Q: What does r2SCAN give for PdTb2BaO5 [#127]?
A: The highest phonon frequency is 712 cm-1, the mean phonon frequency is 279 cm-1, the Debye temperature of the mean phonon frequency is 535 K, the widest phonon gap is 125 cm-1, the zero point energy is 51.9 meV/atom and the isochoric specific heat at 298 K is 0.292 J/(g K).

Experiment gives Rh3Hf (Pm-3m) a Debye temperature of 400 K (calorimetric, annealed 3 h at 1700 C).
Task: estimate the r2SCAN result for Cu3Au-type Rh3Hf.
Answer: highest phonon frequency 243 cm-1, mean phonon frequency 153 cm-1, Debye temperature of the mean phonon frequency 293 K, widest phonon gap 0 cm-1, zero point energy 28.4 meV/atom and isochoric specific heat at 298 K 0.195 J/(g K)

Task: estimate the r2SCAN result for NbRhO4 [#109].
Answer: highest phonon frequency 815 cm-1, highest longitudinal phonon frequency at gamma 814 cm-1, mean phonon frequency 392 cm-1, Debye temperature of the mean phonon frequency 752 K, widest phonon gap 39 cm-1 and zero point energy 72.9 meV/atom

Q: What does r2SCAN give for AuLaO3 [#57]?
A: The highest phonon frequency is 682 cm-1, the highest longitudinal phonon frequency at gamma is 682 cm-1, the mean phonon frequency is 307 cm-1, the Debye temperature of the mean phonon frequency is 589 K, the widest phonon gap is 65 cm-1 and the zero point energy is 57.1 meV/atom.

Q: What does r2SCAN give for SrGeTeO6 [#149]?
A: The highest phonon frequency is 740 cm-1, the highest longitudinal phonon frequency at gamma is 740 cm-1, the mean phonon frequency is 396 cm-1, the Debye temperature of the mean phonon frequency is 759 K, the widest phonon gap is 50 cm-1 and the zero point energy is 73.6 meV/atom.

Experimentally, Cu2O (Pn-3m) has a Debye temperature of 181 K (from elastic constants).
Q: What does r2SCAN give for cuprite (Cu2O)?
A: The highest phonon frequency is 670 cm-1, the highest longitudinal phonon frequency at gamma is 670 cm-1, the mean phonon frequency is 272 cm-1, the Debye temperature of the mean phonon frequency is 521 K, the widest phonon gap is 166 cm-1 and the zero point energy is 50.5 meV/atom.

Task: estimate the r2SCAN result for α-Ti4Bi2O11.
Answer: highest phonon frequency 957 cm-1, highest longitudinal phonon frequency at gamma 957 cm-1, mean phonon frequency 350 cm-1, Debye temperature of the mean phonon frequency 671 K, widest phonon gap 29 cm-1 and zero point energy 65.0 meV/atom

Q: What does r2SCAN+U give for TaCrBa2O6 [#225]?
A: The highest phonon frequency is 793 cm-1, the mean phonon frequency is 322 cm-1, the Debye temperature of the mean phonon frequency is 617 K, the widest phonon gap is 91 cm-1, the zero point energy is 59.8 meV/atom and the isochoric specific heat at 298 K is 0.331 J/(g K).

Q: What does r2SCAN give for PdSbSe [P213]?
A: The highest phonon frequency is 194 cm-1, the mean phonon frequency is 135 cm-1, the Debye temperature of the mean phonon frequency is 259 K, the widest phonon gap is 0 cm-1, the zero point energy is 25.1 meV/atom and the isochoric specific heat at 298 K is 0.234 J/(g K).

Q: What does r2SCAN+rVV10 give for Ba3SiS5 [#62]?
A: The highest phonon frequency is 577 cm-1, the highest longitudinal phonon frequency at gamma is 577 cm-1, the mean phonon frequency is 194 cm-1, the Debye temperature of the mean phonon frequency is 373 K, the widest phonon gap is 146 cm-1 and the zero point energy is 36.2 meV/atom.

Task: estimate the r2SCAN result for AgMgCr4Se8 [F-43m].
Answer: highest phonon frequency 292 cm-1, mean phonon frequency 169 cm-1, Debye temperature of the mean phonon frequency 325 K, widest phonon gap 14 cm-1, zero point energy 31.5 meV/atom and isochoric specific heat at 298 K 0.337 J/(g K)

Q: What does r2SCAN+rVV10 give for portlandite CaO2H2?
A: The highest phonon frequency is 3803 cm-1 and the highest longitudinal phonon frequency at gamma is 3803 cm-1.

Task: estimate the r2SCAN result for Ag3O [#162] (remark: may be too low, without LO-TO splitting).
Answer: highest phonon frequency 392 cm-1

Task: estimate the r2SCAN+U result for TiNa2Cl4 [#55].
Answer: highest phonon frequency 302 cm-1, highest longitudinal phonon frequency at gamma 302 cm-1, mean phonon frequency 157 cm-1, Debye temperature of the mean phonon frequency 301 K, widest phonon gap 0 cm-1 and zero point energy 29.2 meV/atom

Q: What does r2SCAN give for AgPS2 [#148]?
A: The highest phonon frequency is 495 cm-1, the highest longitudinal phonon frequency at gamma is 487 cm-1, the mean phonon frequency is 208 cm-1, the Debye temperature of the mean phonon frequency is 399 K, the widest phonon gap is 59 cm-1 and the zero point energy is 38.6 meV/atom.

Q: What does r2SCAN+U give for IrCoSrO6 [#149] (remark: may be too low, without LO-TO splitting)?
A: The highest phonon frequency is 738 cm-1.

Q: What does r2SCAN give for SnScAuS3 [#63]?
A: The highest phonon frequency is 363 cm-1, the highest longitudinal phonon frequency at gamma is 363 cm-1, the mean phonon frequency is 176 cm-1, the Debye temperature of the mean phonon frequency is 338 K, the widest phonon gap is 0 cm-1 and the zero point energy is 32.7 meV/atom.

Task: estimate the r2SCAN+rVV10 result for Bi2OF4 [#15].
Answer: highest phonon frequency 543 cm-1, highest longitudinal phonon frequency at gamma 536 cm-1, mean phonon frequency 229 cm-1, Debye temperature of the mean phonon frequency 440 K, widest phonon gap 0 cm-1 and zero point energy 42.7 meV/atom

When AlPO4 (P3121) is measured, the Debye temperature is 492.5 K (α-quartz type, 298 K, from elastic constants, ultrasonic pulse).
Task: estimate the r2SCAN result for berlinite (AlPO4).
Answer: highest phonon frequency 1245 cm-1, highest longitudinal phonon frequency at gamma 1245 cm-1, mean phonon frequency 551 cm-1, Debye temperature of the mean phonon frequency 1057 K, widest phonon gap 317 cm-1 and zero point energy 102.5 meV/atom

Q: What does r2SCAN+rVV10 give for LaPdBi [F-43m]?
A: The highest phonon frequency is 143 cm-1, the highest longitudinal phonon frequency at gamma is 138 cm-1, the mean phonon frequency is 97 cm-1, the Debye temperature of the mean phonon frequency is 186 K, the widest phonon gap is 10 cm-1 and the zero point energy is 18.0 meV/atom.

Task: estimate the r2SCAN result for Ti3Si [#86].
Answer: highest phonon frequency 401 cm-1, mean phonon frequency 235 cm-1, Debye temperature of the mean phonon frequency 451 K, widest phonon gap 61 cm-1, zero point energy 43.7 meV/atom and isochoric specific heat at 298 K 0.517 J/(g K)

Q: What does r2SCAN+U give for Ni4ZnO5 [#71]?
A: The highest phonon frequency is 570 cm-1, the highest longitudinal phonon frequency at gamma is 565 cm-1, the mean phonon frequency is 314 cm-1, the Debye temperature of the mean phonon frequency is 602 K, the widest phonon gap is 0 cm-1 and the zero point energy is 58.4 meV/atom.

Q: What does r2SCAN+U give for NiCuF4 [#14]?
A: The highest phonon frequency is 597 cm-1, the highest longitudinal phonon frequency at gamma is 597 cm-1, the mean phonon frequency is 279 cm-1, the Debye temperature of the mean phonon frequency is 535 K, the widest phonon gap is 13 cm-1 and the zero point energy is 51.8 meV/atom.

Task: estimate the r2SCAN result for Y2O2CN2 [#194].
Answer: highest phonon frequency 2229 cm-1, mean phonon frequency 462 cm-1, Debye temperature of the mean phonon frequency 887 K, widest phonon gap 717 cm-1, zero point energy 86.0 meV/atom and isochoric specific heat at 298 K 0.503 J/(g K)